Simulation summary

rhombohedral caesium dichlorobromide (CsBrCl₂) (R3̄m, No. 166) by HSE06 -> volume 35.2 Å³ per atom
rhombohedral ErK₄S₈Tb₃ (R3̄m, No. 166) by r2SCAN+rVV10 -> volume 25.5 Å³ per atom
orthorhombic B₄VW₃ (Pmm2, No. 25) by r2SCAN -> volume 10.0 Å³ per atom
tetragonal InNSc₂Y (P4/mmm, No. 123), +1.5% strain applied along the [110] axis by HSE12 -> volume 19.3 Å³ per atom
La2ZnMnO6 (C2/m) by r2SCAN+U -> volume 11.8 Å³ per atom
monoclinic K₂Li₂O₄Pb (C2/m, No. 12) by MACE-MPA-0 (machine-learned potential) -> volume 14.3 Å³ per atom
rhombohedral sodium indate (NaInO₂) (R3̄m, No. 166) by HSE06+D3 -> volume 11.9 Å³ per atom
hexagonal GaMg₂ (P6̄2c, No. 190) by r2SCAN -> volume 19.9 Å³ per atom [experimental value: volume = 20.15 Å³/atom (diffraction)]